Computed values

| Crystal | Symmetry | Case | Theory | Result | lab value |
|---|---|---|---|---|---|
| BaSrSn | F-43m | - | r2SCAN | lowest optical phonon at the zone centre (negative if imaginary) 94.71 cm⁻¹; mean linear thermal expansion coefficient at 300 K 14.27 10⁻⁶/K; mean Grüneisen parameter at 300 K 1.170; heat capacity at constant pressure at 300 K 74.94 J/(mol K); entropy at 298.15 K 150.15 J/(mol K) | - |
| InAlO3 | R-3 | - | PBEsol | lowest optical phonon at the zone centre (negative if imaginary) 143.2 cm⁻¹; mean electronic relative permittivity 4.131; mean linear thermal expansion coefficient at 300 K 6.189 10⁻⁶/K; mean Grüneisen parameter at 300 K 1.276; heat capacity at constant pressure at 300 K 92.20 J/(mol K); entropy at 298.15 K 79.95 J/(mol K) | - |
| SbInSe2 | R-3m | - | PBEsol | lowest optical phonon at the zone centre (negative if imaginary) 59.60 cm⁻¹; mean linear thermal expansion coefficient at 300 K 19.78 10⁻⁶/K; mean Grüneisen parameter at 300 K 1.744; heat capacity at constant pressure at 300 K 101.00 J/(mol K); entropy at 298.15 K 187.80 J/(mol K) | - |
| MgBeGe2As4 | I-4 | - | PET-OMAD-S (machine-learned potential) | lowest optical phonon at the zone centre (negative if imaginary) 72.83 cm⁻¹; mean linear thermal expansion coefficient at 300 K 6.111 10⁻⁶/K; mean Grüneisen parameter at 300 K 0.669; heat capacity at constant pressure at 300 K 179.60 J/(mol K); entropy at 298.15 K 242.96 J/(mol K) | - |
| FeB-type TiSi | Pnma | - | r2SCAN | lowest optical phonon at the zone centre (negative if imaginary) 174.1 cm⁻¹; mean linear thermal expansion coefficient at 300 K 7.755 10⁻⁶/K; mean Grüneisen parameter at 300 K 1.512; heat capacity at constant pressure at 300 K 42.68 J/(mol K); entropy at 298.15 K 39.64 J/(mol K) | linear thermal expansion coefficient = 8.8 10⁻⁶/K (293 to 643 K), heat capacity = 45.4 J/(mol K) (298 K), standard entropy = 48.953 J/(mol K) (298 K) |
| monoclinic Ag2CO3 | - | under 8 GPa pressure | PBEsol | lowest optical phonon at the zone centre (negative if imaginary) 19.46 cm⁻¹; mean linear thermal expansion coefficient at 300 K 9.728 10⁻⁶/K; mean Grüneisen parameter at 300 K 1.109; heat capacity at constant pressure at 300 K 106.32 J/(mol K); entropy at 298.15 K 145.80 J/(mol K) | Ag2CO3 (P21/m) at ambient pressure: heat capacity = 112.1 J/(mol K) (298 K); Ag2CO3 (monoclinic, P21/m) at ambient pressure: standard entropy = 167 J/(mol K) (298 K) |
| SrO | P63/mmc | - | r2SCAN | lowest optical phonon at the zone centre (negative if imaginary) 123.0 cm⁻¹; mean linear thermal expansion coefficient at 300 K 9.431 10⁻⁶/K; thermal expansion coefficient across the c axis at 300 K 7.697 10⁻⁶/K; thermal expansion coefficient along the c axis at 300 K 12.90 10⁻⁶/K; mean Grüneisen parameter at 300 K 1.186; heat capacity at constant pressure at 300 K 44.62 J/(mol K) | SrO (Fm-3m): linear thermal expansion coefficient = 13.7 10⁻⁶/K (295 K, compiled room-temperature measurements), Grüneisen parameter = 1.74, heat capacity = 45.41 J/(mol K) (298.15 K); SrO (NaCl type, Fm-3m): linear thermal expansion coefficient = 13.7 10⁻⁶/K (273 to 573 K); SrO (cubic, Fm-3m): linear thermal expansion coefficient = 13.53 10⁻⁶/K (298 to 1273 K) |
| chalcopyrite CdGeP2 | I-42d | - | PET-OMAD-S (machine-learned potential) | lowest optical phonon at the zone centre (negative if imaginary) 57.88 cm⁻¹; mean linear thermal expansion coefficient at 300 K 5.131 10⁻⁶/K; mean Grüneisen parameter at 300 K 0.656; heat capacity at constant pressure at 300 K 89.64 J/(mol K); entropy at 298.15 K 123.12 J/(mol K) | linear thermal expansion coefficient = 3.2 10⁻⁶/K (300 K), standard entropy = 135.6 J/(mol K) |
| Au2Al | Fm-3m | - | PBEsol | lowest optical phonon at the zone centre (negative if imaginary) 100.8 cm⁻¹; mean linear thermal expansion coefficient at 300 K 14.60 10⁻⁶/K; mean Grüneisen parameter at 300 K 2.465; heat capacity at constant pressure at 300 K 73.83 J/(mol K); entropy at 298.15 K 126.54 J/(mol K) | - |
| Y6Al2N | Fm-3m | - | PET-OMAD-S (machine-learned potential) | lowest optical phonon at the zone centre (negative if imaginary) 43.29 cm⁻¹; mean linear thermal expansion coefficient at 300 K 10.35 10⁻⁶/K; mean Grüneisen parameter at 300 K 1.211; heat capacity at constant pressure at 300 K 211.86 J/(mol K); entropy at 298.15 K 304.11 J/(mol K) | - |
| Ga4PAs2Sb | P-4m2 | - | r2SCAN | lowest optical phonon at the zone centre (negative if imaginary) 43.45 cm⁻¹; mean linear thermal expansion coefficient at 300 K 6.277 10⁻⁶/K; mean Grüneisen parameter at 300 K 0.806; heat capacity at constant pressure at 300 K 185.20 J/(mol K); entropy at 298.15 K 255.76 J/(mol K) | - |
| ordered Sc0.5Al0.5N | P2/m | - | PBEsol | lowest optical phonon at the zone centre (negative if imaginary) 169.4 cm⁻¹; mean linear thermal expansion coefficient at 300 K 8.764 10⁻⁶/K; mean Grüneisen parameter at 300 K 1.957; heat capacity at constant pressure at 300 K 36.68 J/(mol K); entropy at 298.15 K 28.34 J/(mol K) | - |
| CsBr | R3m | - | r2SCAN | lowest optical phonon at the zone centre (negative if imaginary) 44.73 cm⁻¹; mean linear thermal expansion coefficient at 300 K 34.63 10⁻⁶/K; thermal expansion coefficient across the c axis at 300 K 33.52 10⁻⁶/K; thermal expansion coefficient along the c axis at 300 K 36.85 10⁻⁶/K; mean Grüneisen parameter at 300 K 1.454; heat capacity at constant pressure at 300 K 51.76 J/(mol K) | CsBr (CsCl structure, Pm-3m): linear thermal expansion coefficient = 46.5 10⁻⁶/K (283 K, dilatometer); CsBr (Pm-3m): linear thermal expansion coefficient = 47.9 10⁻⁶/K (293 to 323 K), Grüneisen parameter = 2 (283 K), heat capacity = 52.9 J/(mol K) (298 K); CsBr (cubic, Pm-3m): linear thermal expansion coefficient = 47 10⁻⁶/K (273 K) |
| Pd2AuIn | P4/mmm | - | PET-OMAD-S (machine-learned potential) | lowest optical phonon at the zone centre (negative if imaginary) 94.17 cm⁻¹; mean linear thermal expansion coefficient at 300 K 17.02 10⁻⁶/K; mean Grüneisen parameter at 300 K 3.188; heat capacity at constant pressure at 300 K 101.52 J/(mol K); entropy at 298.15 K 162.16 J/(mol K) | - |
| HfPtSi | F-43m | - | PBEsol | lowest optical phonon at the zone centre (negative if imaginary) 184.6 cm⁻¹; mean linear thermal expansion coefficient at 300 K 6.157 10⁻⁶/K; mean Grüneisen parameter at 300 K 1.567; heat capacity at constant pressure at 300 K 69.81 J/(mol K); entropy at 298.15 K 94.05 J/(mol K); mean electronic relative permittivity 15.31 | - |
| Cu2InGaSe4 | I-4 | - | PET-OMAD-S (machine-learned potential) | lowest optical phonon at the zone centre (negative if imaginary) 55.00 cm⁻¹; mean linear thermal expansion coefficient at 300 K 7.277 10⁻⁶/K; mean Grüneisen parameter at 300 K 0.793; heat capacity at constant pressure at 300 K 191.36 J/(mol K); entropy at 298.15 K 308.08 J/(mol K) | - |
| NbAsP | C2/m | - | PBEsol | lowest optical phonon at the zone centre (negative if imaginary) 141.3 cm⁻¹; mean linear thermal expansion coefficient at 300 K 6.258 10⁻⁶/K; mean Grüneisen parameter at 300 K 1.261; heat capacity at constant pressure at 300 K 67.29 J/(mol K); entropy at 298.15 K 74.37 J/(mol K) | - |
| B8 BaO | - | - | r2SCAN | lowest optical phonon at the zone centre (negative if imaginary) 79.46 cm⁻¹; mean linear thermal expansion coefficient at 300 K 15.08 10⁻⁶/K; thermal expansion coefficient across the c axis at 300 K 15.63 10⁻⁶/K; thermal expansion coefficient along the c axis at 300 K 13.97 10⁻⁶/K; mean Grüneisen parameter at 300 K 1.804; heat capacity at constant pressure at 300 K 47.50 J/(mol K) | BaO (B1, Fm-3m): linear thermal expansion coefficient = 17.8 10⁻⁶/K (293 to 1148 K); BaO (Fm-3m): Grüneisen parameter = 1.56, heat capacity = 47.4 J/(mol K) (298.15 K); BaO (NaCl type, Fm-3m): linear thermal expansion coefficient = 12.8 10⁻⁶/K (mean coefficient on heating, labelled alpha-1000) |
| gudmundite (FeSbS) | - | - | r2SCAN | lowest optical phonon at the zone centre (negative if imaginary) 109.4 cm⁻¹; mean linear thermal expansion coefficient at 300 K 8.297 10⁻⁶/K; mean Grüneisen parameter at 300 K 1.456; heat capacity at constant pressure at 300 K 66.33 J/(mol K); entropy at 298.15 K 72.18 J/(mol K) | - |
| LuInN2 | I41/amd | - | r2SCAN | lowest optical phonon at the zone centre (negative if imaginary) 117.7 cm⁻¹; mean linear thermal expansion coefficient at 300 K 8.792 10⁻⁶/K; thermal expansion coefficient across the c axis at 300 K 9.454 10⁻⁶/K; thermal expansion coefficient along the c axis at 300 K 7.469 10⁻⁶/K; mean Grüneisen parameter at 300 K 1.841; heat capacity at constant pressure at 300 K 84.16 J/(mol K) | - |
| LaYO3 | P21/m | - | PBEsol | lowest optical phonon at the zone centre (negative if imaginary) 91.79 cm⁻¹; mean linear thermal expansion coefficient at 300 K 10.41 10⁻⁶/K; mean Grüneisen parameter at 300 K 1.627; heat capacity at constant pressure at 300 K 106.00 J/(mol K); entropy at 298.15 K 116.70 J/(mol K) | LaYO3 (Pnma): linear thermal expansion coefficient = 11.4 10⁻⁶/K (doped with 10 mol% Sr, moist air, dilatometry) |
| Y2PdAg | Fm-3m | - | PBEsol | lowest optical phonon at the zone centre (negative if imaginary) 58.45 cm⁻¹; mean linear thermal expansion coefficient at 300 K 14.04 10⁻⁶/K; mean Grüneisen parameter at 300 K 1.955; heat capacity at constant pressure at 300 K 102.12 J/(mol K); entropy at 298.15 K 188.16 J/(mol K) | - |
| MgBe2Te3 | Cc | - | PBEsol | lowest optical phonon at the zone centre (negative if imaginary) 53.28 cm⁻¹; mean electronic relative permittivity 7.002; mean linear thermal expansion coefficient at 300 K 6.734 10⁻⁶/K; mean Grüneisen parameter at 300 K 0.717; heat capacity at constant pressure at 300 K 131.16 J/(mol K); entropy at 298.15 K 183.96 J/(mol K) | - |
| Ca2MgTe3 | P-3m1 | - | r2SCAN | lowest optical phonon at the zone centre (negative if imaginary) 64.84 cm⁻¹; mean linear thermal expansion coefficient at 300 K 16.88 10⁻⁶/K; thermal expansion coefficient across the c axis at 300 K 17.72 10⁻⁶/K; thermal expansion coefficient along the c axis at 300 K 15.20 10⁻⁶/K; mean Grüneisen parameter at 300 K 1.659; heat capacity at constant pressure at 300 K 148.26 J/(mol K) | - |